Computed values

compound, space group, case, functional, result, measured
La₂Zn₁₅Ga₂, "R3̄m, No. 166", -, r2SCAN, density 7.43 g/cm³; energy above competing phases 41 meV/atom; cohesive energy 2.17 eV/atom; states at Fermi level 0.21 per eV per atom, -
SrZnOSe, "P6₃mc, No. 186", -, r2SCAN+rVV10, density 5.06 g/cm³; energy above competing phases 3 meV/atom; cohesive energy 4.32 eV/atom, -
NiCuAl3, P-3m1, on the lattice of PtCuAl3, PBE, calculated band gap 0.0 eV, -
AlB2-type ZrB₂, -, -, PBEsol, elastic constant C33 454.3 GPa; elastic constant C44 265.7 GPa; Poisson's ratio (Hill average) 0.132; longitudinal speed of sound in a polycrystal 9.637 km/s; transverse speed of sound in a polycrystal 6.275 km/s; elastic Debye temperature 948.3 K, "C33 436 GPa (hexagonal), C44 247.5 GPa (single crystal, 300 K), Poisson's ratio 0.11 (polycrystal), Debye temperature 585 K (calorimetric, low temperature, acoustic modes only convention, low-temperature heat capacity)"